Ti3S4Te2 (P3m1, trigonal) / rVV10 / elastic constant C33 46.04 GPa / elastic constant C44 10.96 GPa / Poisson's ratio (Hill average) 0.258
TaCo2Al5 (I4/mmm) / DFT (PBEsol) / elastic constant C33 256.7 GPa / elastic constant C44 116.2 GPa / Poisson's ratio (Hill average) 0.217 / longitudinal speed of sound in a polycrystal 6.723 km/s / transverse speed of sound in a polycrystal 4.040 km/s / elastic Debye temperature 559.3 K
YPdSi (P63/mmc) / HSE06 hybrid DFT / elastic constant C33 77.31 GPa / elastic constant C44 56.86 GPa / Poisson's ratio (Hill average) 0.320 / longitudinal speed of sound in a polycrystal 4.797 km/s / transverse speed of sound in a polycrystal 2.467 km/s / elastic Debye temperature 306.6 K
CuMo8 (I4/mmm, tetragonal), in the TiMo8 lattice / DFT (PBEsol) / elastic constant C33 410.0 GPa / elastic constant C44 87.00 GPa / Poisson's ratio (Hill average) 0.346 / longitudinal speed of sound in a polycrystal 5.851 km/s / transverse speed of sound in a polycrystal 2.835 km/s / elastic Debye temperature 382.1 K
hcp Re (P63/mmc) / r2SCAN+rVV10 / elastic constant C33 728 GPa / elastic constant C44 161 GPa / elastic constant C66 182 GPa [experimental value: C33 = 682.7 GPa (single crystal, 300 K), C44 = 168.5 GPa (hexagonal, single crystal, 293 K, ultrasonic), C66 = 171.4 GPa (hexagonal, single crystal, 298 K)]
Sr2OTe (P4/nmm, tetragonal) / r2SCAN meta-GGA / elastic constant C33 89.36 GPa / elastic constant C44 16.99 GPa / Poisson's ratio (Hill average) 0.326
K2LiOCl (P4/mmm) / DFT (PBEsol) / elastic constant C33 85.92 GPa / elastic constant C44 13.60 GPa / Poisson's ratio (Hill average) 0.242 / longitudinal speed of sound in a polycrystal 5.079 km/s / transverse speed of sound in a polycrystal 2.962 km/s / elastic Debye temperature 355.3 K
TiMo3S4Te4 (P3m1, trigonal) / rVV10 / elastic constant C33 51.63 GPa / elastic constant C44 10.27 GPa / Poisson's ratio (Hill average) 0.296
chalcopyrite cadmium germanium diarsenide / HSEsol / elastic constant C33 90.4 GPa / elastic constant C44 45.5 GPa / elastic constant C66 44.2 GPa [experimental value: C33 = 83.4 GPa (chalcopyrite, single crystal, 290 K, ultrasonic wave velocity), C44 = 42.1 GPa (tetragonal, single crystal, 298 K), C66 = 42.3 GPa (single crystal)]
TiAgAu (I4mm) / DFT (PBEsol) / elastic constant C33 258.0 GPa / elastic constant C44 78.60 GPa / largest spin moment on one atom 0.303 μB
zirconium dodecaboride (Fm-3m, cubic) / B3LYP / elastic constant C33 436 GPa / elastic constant C44 260 GPa / elastic constant C66 260 GPa [experimental value: C44 = 265 GPa (low-temperature measurement)]
hcp Y (P63/mmc) / HSE06 hybrid DFT / elastic constant C33 91.0 GPa / elastic constant C44 30.3 GPa / elastic constant C66 28.2 GPa [experimental value: C33 = 76.9 GPa (295 K, measured values compiled by Hearmon), C44 = 24.31 GPa (hcp, single crystal, 300 K, adiabatic), C66 = 24.7 GPa (hcp, 300 K)]
wulfenite (lead molybdenum oxide) / r2SCAN0 / elastic constant C33 104 GPa / elastic constant C44 27.8 GPa / elastic constant C66 39.6 GPa [experimental value: C33 = 95 GPa (wulfenite, single crystal, 298 K), C44 = 26.4 GPa (single crystal, 293 K), C66 = 33.7 GPa (wulfenite, 298 K)]
PtCu3Ag2 (P-3m1, trigonal) / DFT (PBEsol) / elastic constant C33 263.2 GPa / elastic constant C44 47.23 GPa / Poisson's ratio (Hill average) 0.340 / longitudinal speed of sound in a polycrystal 4.493 km/s / transverse speed of sound in a polycrystal 2.215 km/s / elastic Debye temperature 308.0 K
BeCu2SiTe4 (I-42m, tetragonal) / DFT (PBEsol) / elastic constant C33 89.84 GPa / elastic constant C44 39.82 GPa / Poisson's ratio (Hill average) 0.291
BaZn3Ga (I4mm) / DFT (PBEsol) / elastic constant C33 69.20 GPa / elastic constant C44 28.48 GPa / Drude plasma energy (mean over directions) 4.885 eV / Drude plasma energy (in the basal plane) 4.838 eV / Drude plasma energy (along c) 4.977 eV / resistivity times mean free path, ρλ (mean over directions) 13.66 10⁻¹⁶ Ω m²
B2 ruthenium monoaluminide (Pm-3m, cubic) / revTPSS / elastic constant C33 343 GPa / elastic constant C44 138 GPa / elastic constant C66 138 GPa
Co3Al2Si3O12 (Ia-3d, cubic) / r2SCAN meta-GGA / elastic constant C33 318 GPa / elastic constant C44 92.2 GPa / elastic constant C66 92.2 GPa
Co4Al3Sn (P4/mmm, tetragonal) / DFT (PBEsol) / elastic constant C33 271.9 GPa / elastic constant C44 95.76 GPa / Poisson's ratio (Hill average) 0.284 / longitudinal speed of sound in a polycrystal 6.434 km/s / transverse speed of sound in a polycrystal 3.533 km/s / elastic Debye temperature 510.5 K
WCo2Ni (P4/mmm) / DFT (PBEsol) / elastic constant C33 436.9 GPa / elastic constant C44 187.5 GPa / Poisson's ratio (Hill average) 0.284 / longitudinal speed of sound in a polycrystal 6.123 km/s / transverse speed of sound in a polycrystal 3.364 km/s / elastic Debye temperature 497.6 K
SrP2O6 (P-31m) / DFT (PBEsol) / elastic constant C33 211.6 GPa / elastic constant C44 56.97 GPa / Poisson's ratio (Hill average) 0.261 / longitudinal speed of sound in a polycrystal 8.004 km/s / transverse speed of sound in a polycrystal 4.551 km/s / elastic Debye temperature 680.4 K
K2Ca(CO3)2 (R-3m) / BLYP / elastic constant C33 40.3 GPa / elastic constant C44 11.5 GPa / elastic constant C66 36.2 GPa
ScAgTe2 (P3m1, trigonal) / r2SCAN meta-GGA / elastic constant C33 80.70 GPa / elastic constant C44 10.62 GPa / Poisson's ratio (Hill average) 0.365 / longitudinal speed of sound in a polycrystal 3.498 km/s / transverse speed of sound in a polycrystal 1.612 km/s / elastic Debye temperature 175.5 K
wolframite-type zinc tungsten oxide / revPBE+D3 / elastic constant C33 272 GPa / elastic constant C44 62.6 GPa / elastic constant C66 23.0 GPa
ZB indium monophosphide / HSE06 hybrid DFT / elastic constant C33 101 GPa / elastic constant C44 47.4 GPa / elastic constant C66 47.4 GPa [experimental value: C44 = 46 GPa]
α-quartz-type gallium(III) arsenate / SCAN / elastic constant C33 105 GPa / elastic constant C44 27.5 GPa / elastic constant C66 15.8 GPa [experimental value: C33 = 103.5 GPa (single crystal, Brillouin spectroscopy), C44 = 30.7 GPa (single crystal, Brillouin spectroscopy), C66 = 19.1 GPa (by Brillouin spectroscopy, on a single crystal)]
rock-salt europium monoselenide / r2SCAN+rVV10 / elastic constant C33 132 GPa / elastic constant C44 24.3 GPa / elastic constant C66 24.3 GPa [experimental value: C44 = 22.8 GPa (cubic, 77 K)]
α-ZrCr2 / DFT-LDA / elastic constant C33 272 GPa / elastic constant C44 54.6 GPa / elastic constant C66 54.6 GPa
Rh2ZnNiBi8 (I4/mmm, tetragonal) / DFT (PBEsol) / elastic constant C33 139.9 GPa / elastic constant C44 12.13 GPa / Poisson's ratio (Hill average) 0.371 / longitudinal speed of sound in a polycrystal 3.185 km/s / transverse speed of sound in a polycrystal 1.443 km/s / elastic Debye temperature 165.9 K
SrBa2Zn2Ga2 (R-3m) / DFT (PBEsol) / elastic constant C33 17.03 GPa / elastic constant C44 4.57 GPa / Poisson's ratio (Hill average) 0.276 / longitudinal speed of sound in a polycrystal 2.544 km/s / transverse speed of sound in a polycrystal 1.415 km/s / elastic Debye temperature 147.7 K
BGO (bismuth orthogermanate) / optB86b-vdW / elastic constant C33 120 GPa / elastic constant C44 41.0 GPa / elastic constant C66 41.0 GPa [experimental value: C44 = 43.6 GPa (single crystal, 298 K)]
CeRhAs (Pnma) / DFT (PBE) / elastic constant C33 199 GPa / elastic constant C44 29.5 GPa / elastic constant C66 36.5 GPa